First-principles data

Crystal  Symmetry  System  expt.  Theory  Remark  Result
Ba2Mn2CuP3  No. 194  -  -  DFT (r2SCAN)  -  maximum local magnetic moment 3.90 μ_B; net magnetization 0.00 T; magnitude of the spin polarization at the Fermi level 0.0 %; energy gain of the FM state over the most stable alternative spin configuration -324 meV per magnetic atom
InSe: monolayer InSe with 2 O added and 1 Se removed, structure da104c  -  -  -  Ours   (PBEsol)  -  energy change from the start -0.40 eV
SnZnSe2  R3m  sheet, 1 layer  -  MACE-MPA-0+D3(BJ) (machine-learned potential)  -  cleavage energy 0.40 J/m^2
YFe2Ge3  No. 65  -  -  DFT (r2SCAN)  the magnetic order is undecided  magnetization M 0.00 μB per atom
La4PtSi2  No. 122  -  -  DFT (r2SCAN)  -  magnetization M 0.00 μB per atom
SrBe2N2  No. 127  -  -  hybrid DFT (HSE06)  -  calculated band gap Eg 1.92 eV
BiCd2I7  C2  -  -  r2SCAN+rVV10  -  magnetization M 0.00 μB per atom
Au4Al  No. 216  -  -  DFT (r2SCAN)  -  magnetization M 0.00 μB per atom
zincblende CdSe  No. 216  -  CdSe (P63mc): volume 28.05 Å³/atom (diffraction)  MACE-MPA-0 (machine-learned potential)  -  volume 30.3 A^3/atom
LaYO2Br2  P4mm  -  -  DFT (r2SCAN)  -  magnetization M 0.00 μB per atom
SiC  No. 194  -  -  DFT (LDA)  doubtful: it includes the strain energy of another functional's geometry  total energy per atom referenced to the wurtzite (B4) structure 721.8 meV per atom
Ba2TiTaO6  No. 225  -  -  DFT (r2SCAN)  the magnetic order is undecided  magnetization M 0.07 μB per atom
VWN  No. 129  -  -  DFT (r2SCAN)  -  DOS within ~0.2 eV of EF 0.400 states/eV per atom
K2ZrF6  C2/c  -  volume 14.49 Å³/atom (295 K, diffraction)  DFT (PBE)  -  volume 15.3 A^3/atom
SnPtS4  P2/m  sheet, 1 layer  -  DFT (LDA)  -  cleavage energy 0.32 J/m^2
Sn2GeSiO8  No. 10  -  -  DFT (PBE)  -  calculated band gap Eg 1.53 eV
CdSnSeTe  P3m1  -  -  PET-OMAD-S (machine-learned potential)  -  shear modulus (VRH average) 6.66 GPa; aggregate Young's modulus Y (VRH) 18.71 GPa; C11 53.16 GPa; C12 49.94 GPa; C13 14.84 GPa; C33 43.77 GPa
Cs3Tl2Cl5  No. 87  -  -  r2SCAN+rVV10  -  calculated band gap Eg 4.45 eV
Sc2PdPt3Al2  No. 224  -  -  DFT (PBE)  -  formation enthalpy -1.08 eV atom⁻¹
K4SiO4  No. 14  -  -  DFT (r2SCAN)  -  magnetization M 0.00 μB per atom
beta-Si3N4  P63/m  -  static permittivity 7.9 (ceramic, hot-pressed, at 10 GHz)  DFT (r2SCAN)  -  static k value 7.7
LiLa3SnS7  No. 173  -  band gap 2.4 eV (hexagonal)  DD-r2SCANH with spin-orbit coupling  -  calculated band gap Eg 3.46 eV
ordered CsTe0.5S1.5  No. 14  -  -  r2SCAN+rVV10  -  magnetization M 0.00 μB per atom
FeCl2  Cmc21  -  FeCl2 (hexagonal, R-3m): ordered moment 4.4 μB (for Fe, neutron diffraction); FeCl2 (phase not stated): saturation magnetisation 0.758 T (single crystal, along c, 1.3 K, field-induced saturation of a metamagnet)  r2SCAN+U  the magnetic order is undecided  maximum local magnetic moment 3.61 μ_B; net magnetization 0.00 T; energy gain of the FM state over the most stable alternative spin configuration 0.0 meV per magnetic atom
Cs2CaCrF6  No. 123  -  -  r2SCAN+U  -  magnetization M 0.00 μB per atom
Sr3Mg2Au2Te2  R-3m  -  -  r2SCAN+rVV10, for the best-conducting or the mean polarisation  -  threshold energy for interband transitions to give ε″ = 1 (most conductive or averaged polarisation) 0.36 eV; Epl of the lowest plasmon mode (best-conducting or average polarization) 10.07 eV
Cd2PtO4  No. 65  temperature: 300  -  Boltzmann equation in PET-OMAD, on a structure that the potential relaxed and DFT didn't  -  average κL at 300 K (MLIP, BTE) 8.09 W/(m K); lattice thermal conductivity along the most conductive direction at 300 K from the Boltzmann transport equation with a machine-learned potential 12.47 W/(m K); min. principal κL (300 K, BTE, MLIP) 5.90 W/(m K); MLIP-based Boltzmann-transport lattice thermal conductivity anisotropy (highest/lowest direction) at 300 K 2.11; average isotopically pure lattice thermal conductivity at 300 K (BTE, machine-learning potential) 8.18 W/(m K); MLIP-BTE average phonon linewidth normalized by frequency at 300 K 3.2 %
CuAu-I Ga0.5Al0.5As  -  -  -  CHGNet 0.3.0 (machine-learned potential)  -  volume 23.7 A^3/atom
NaRe2O6  Fm-3m  -  -  DFT (r2SCAN)  -  rms Fermi velocity 7.97 10⁵ m/s
KRh2As2  No. 139  -  -  r2SCAN, for the best-conducting or the mean polarisation  -  Epl of the lowest plasmon mode (best-conducting or average polarization) 11.67 eV
GdZrN2  No. 166  -  -  DFT (PBE)  -  formation enthalpy -1.69 eV atom⁻¹
rutile VO2  -  double counting: fixed, kelvin: 600  -  PBEsol+DMFT at 600 K with a fixed double counting  -  magnetic-ion character at the poorer band edge in DMFT, set to 0 if gapless or if a wide band determines the gap 0.0 %